DFT results

Formula	Symmetry	System	Functional	Remark	Result	measured
amorphous ZrO2	-	S on Zr's site, mean over sites	HSE06	this method missed its lab check; a learned potential made the glass; often inside a band	vertical (Franck–Condon) +1 → +2 transition level above the VBM 0.02 eV; +1 → +2 charge transition level below the conduction band bottom, atoms fixed in the relaxed structure of charge state +1 5.19 eV	-
Li8Nd7Ge10	Cmmm	-	r2SCAN	-	unscreened free-carrier plasma energy ħω_p 1.94 eV; minimum unscreened ħω_p over polarizations 1.16 eV; lowest plasmon energy 14.36 eV; solar absorptivity of the opaque material 53 %; visible light transmittance of a 10 nm film 26 %; width of the hyperbolic region 0.00 eV	-
MnSc2CrO6	#14	-	r²SCAN+U shifted to the HSE06 gap	-	direct-transition absorption onset at α = 1 × 10⁴ cm⁻¹ 3.44 eV; calculated energy difference ΔE (absorption onset minus band gap) 0.29 eV; direct-transition absorption onset at α = 10 × 10⁴ cm⁻¹ 3.66 eV; optical absorption coefficient for vertical transitions at a wavelength of 589 nm 0.00 per μm; theoretical maximum power conversion efficiency of a 0.5 μm thick solar cell from direct absorption 1.8 %	-
Ag2HgSnS2Se2	Fmm2	-	LDA	-	bulk modulus B 63 GPa	-
(111)-oriented L12 titanium trialuminide surface	-	9.1 Å thick layer	r2SCAN	-	vacuum work function 4.4 eV	-
demicheleite-(Br) (bismuth sulfobromide)	-	-	r²SCANh	-	heat of formation -0.6 eV per atom	formation enthalpy -168.2 kJ/mol, or -0.5811 eV/atom (powder, 298 K, decomposition pressure measurements)
(0001)-oriented SrBi2O6 surface	#162	-	r²SCAN+rVV10	-	surface formation energy 0.9 J/m^2	-
MgZn2S3	#36	-	r2SCAN	signs depend on the cell's orientation	33 component of the linear electro-optic tensor r 1.05 pm/V; 42 component of the linear electro-optic tensor r -0.60 pm/V; 23 component of the linear electro-optic tensor r -0.55 pm/V; 51 component of the linear electro-optic tensor r -0.48 pm/V; 13 component of the linear electro-optic tensor r -0.48 pm/V	-
CaAgAsO4	Cmcm	-	r2SCAN	-	maximum phonon frequency 894 cm^-1; highest zone-center longitudinal optical phonon frequency 894 cm^-1; average phonon wavenumber 336 cm^-1; Debye temperature from the first moment of the phonon density of states 644 K; widest phononic band gap 278 cm^-1; zero-point energy 62.5 meV per atom	-
mercury(II) orthoborate	#167	-	r²SCAN+rVV10	-	modulus of the oxygen nuclear quadrupole coupling e²Qq/h 5.34 MHz; highest NQR transition frequency for O 1.53 MHz	-
YPdPt4	#216	-	r2SCAN	-	λ at the reflectance dip 670 nm; reflectivity at the dip 57 %	-
Ta3Nb2Fe	#65	FM ordering	r²SCAN+rVV10	-	mean density of states in a window of roughly ±0.4 eV centred on EF 1.037 states/eV per atom; spin polarisation near the Fermi level 7.51 %; largest local spin magnetic moment μ_spin 1.869 μB	-
Pb2CdO2Cl2	C2/m	-	r²SCAN+rVV10	-	bulk modulus B 36 GPa	-
perovskite praseodymium scandate	-	-	r2SCAN	-	pressure shift rate of the highest-frequency vibrational mode 5.9 cm-1/GPa; mode gamma of the highest-energy phonon 1.51; smallest Gruneisen parameter of phonon modes at 50 cm-1 and above 0.5; bulk modulus (K) 172 GPa	-
Ca2ScAgS4	#10	-	PBEsol	-	mean distance d_avg of the 6 nearest atoms from the Sc site 2.618 Å	-
HfZr2S2Se4	#156	-	rev-vdW-DF2	-	volume per atom 24 Å³ per atom	-
ordered GaP0.5As0.5	#8	-	r2SCAN	-	heat of formation -0.5 eV per atom	-
ordered Mg0.5Cd0.5O	#166	-	an optimally tuned hybrid with spin-orbit coupling	-	calculated bandgap energy 3.6 eV	-
Ni2PtSb	#123	-	r2SCAN	-	Vzz at the Ni nucleus -5.26 ×10²¹ V/m²; EFG asymmetry parameter η at the Ni site 0.33; modulus of the nickel nuclear quadrupole coupling e²Qq/h 20.6 MHz; highest NQR transition frequency for Ni 10.5 MHz; Vzz at the Sb nucleus -2.59 ×10²¹ V/m²	-
Zr3Au4Zn4	Immm	-	r2SCAN	-	unscreened free-carrier plasma energy ħω_p 4.63 eV; minimum unscreened ħω_p over polarizations 2.15 eV; lowest plasmon energy 13.08 eV; −ε′/ε″ (633 nm) 0.26; solar absorptivity of the opaque material 37 %; visible light transmittance of a 10 nm film 23 %	-
Sr2PAt	#166	-	r²SCAN+rVV10	-	energy above the ground-state hull 0.0 meV per atom; calculated density 4.89 g/cm^3; formation energy per atom including spin-orbit coupling -1.517 eV per atom	-
Sc2AgF8	#12	-	optB88-vdW	-	volume per atom 13 Å³ per atom	-
ferroelectric LiNbO3	R3c	-0.5% biaxial strain in the (0001) plane	HSE06	-	calculated smallest direct gap 5.117 eV	unstrained LiNbO3 (R3c): smallest direct gap 4.3 eV (single crystal, 298 K, direct transition)
Ir	R-3m	(10-11) surface, 11.7 Å film	r²SCAN+SOC	-	vacuum work function 5.5 eV	Ir (fcc, Fm-3m): work function 5.27 eV (298 K)